{"formula": "YbMg2Bi2 (CaAl2Si2 type, trigonal, P-3m1, 5 atoms per cell, 300 K, neutron powder diffraction)", "source": "experimental", "cell volume V": "148.6 Å³, or 29.73 Å³ per atom"}
{"formula": "ZrNiSn (F-43m, 12 atoms per cell, powder XRD)", "source": "experimental", "cell volume V": "229.3 Å³, or 19.11 Å³ per atom"}
{"formula": "YFe2Ge2 (I4/mmm, Z = 2, polycrystal, powder X-ray diffraction)", "source": "experimental", "cell volume V": "164.1 Å³, or 16.41 Å³ per atom"}
{"formula": "Li2ZnGe (F-43m, Z = 4)", "source": "experimental", "cell volume V": "231.5 Å³, or 14.47 Å³ per atom"}
{"formula": "Sn2Fe (CuAl2 type (C16), I4/mcm, 12 atoms per cell)", "source": "experimental", "cell volume V": "225.7 Å³, or 18.81 Å³ per atom"}
{"formula": "Sr3SnO (perovskite type, Pm-3m, 5 atoms per cell, X-ray diffraction)", "source": "experimental", "cell volume V": "134.2 Å³, or 26.84 Å³ per atom"}
{"formula": "CeCoSi (PbFCl type, P4/nmm, Z = 2, single crystal)", "source": "experimental", "cell volume V": "113 Å³, or 18.83 Å³ per atom"}
{"formula": "Ba2MnF6 (tetragonal, Bi2NbO5F type, I4/mmm, 18 atoms per cell, quenched from 10 kbar and 700 C)", "source": "experimental", "cell volume V": "288.9 Å³, or 16.05 Å³ per atom"}
{"formula": "NaF (rock salt, Fm-3m, Z = 4)", "source": "experimental", "cell volume V": "99.9 Å³, or 12.49 Å³ per atom"}
{"formula": "Mn2AlB2 (Cmmm, 10 atoms per cell, powder XRD)", "source": "experimental", "cell volume V": "93.73 Å³, or 9.37 Å³ per atom"}
{"formula": "SiH12RuN5OF7 (Pc, 54 atoms per cell, 100 K, diffraction)", "source": "experimental", "cell volume V": "481 Å³, or 8.91 Å³ per atom"}
{"formula": "KNiF3 (perovskite, Pm-3m, Z = 1, 298 K, X-ray powder diffraction)", "source": "experimental", "cell volume V": "64.61 Å³, or 12.92 Å³ per atom"}
{"formula": "Ca5Si2N6 (C2/m, 52 atoms per cell, 293 K, diffraction)", "source": "experimental", "cell volume V": "745.7 Å³, or 14.34 Å³ per atom"}
{"formula": "TiC (Fm-3m, Z = 4, 298 K, powder XRD)", "source": "experimental", "cell volume V": "80.73 Å³, or 10.09 Å³ per atom"}
{"formula": "CuH10C3O8 (P-1, Z = 2, 293 K, diffraction)", "source": "experimental", "cell volume V": "381.2 Å³, or 8.66 Å³ per atom"}
{"formula": "KLi6BiO6 (R-3m, hexagonal axes, 42 atoms per cell, 293 K, diffraction)", "source": "experimental", "cell volume V": "447.4 Å³, or 10.65 Å³ per atom"}
{"formula": "BaZnF4 (Cmc21, Z = 4, 290 K, diffraction)", "source": "experimental", "cell volume V": "358.3 Å³, or 14.93 Å³ per atom"}
{"formula": "ZnP4H32C4N2O20 (P-1, 63 atoms per cell, 173 K, diffraction)", "source": "experimental", "cell volume V": "549.6 Å³, or 8.72 Å³ per atom"}
{"formula": "ThSe (NaCl type, Fm-3m, 8 atoms per cell, X-ray diffraction)", "source": "experimental", "cell volume V": "202.2 Å³, or 25.27 Å³ per atom"}
{"formula": "K7CaLu2B15O30 (R32, hexagonal axes, Z = 3, 296 K, diffraction)", "source": "experimental", "cell volume V": "2230 Å³, or 13.51 Å³ per atom"}
{"formula": "MnC2ON9H3 (P21/c, Z = 4, 293 K, diffraction)", "source": "experimental", "cell volume V": "658 Å³, or 10.28 Å³ per atom"}
{"formula": "HC3S3Cl (P21/c, 32 atoms per cell, 295 K, diffraction)", "source": "experimental", "cell volume V": "598.8 Å³, or 18.71 Å³ per atom"}
{"formula": "H2C2N (Pna21, Z = 8, 225 K, diffraction)", "source": "experimental", "cell volume V": "417.4 Å³, or 10.43 Å³ per atom"}
{"formula": "BaTiSi3O9 (benitoite, P-6c2, Z = 2)", "source": "experimental", "cell volume V": "367.8 Å³, or 13.14 Å³ per atom"}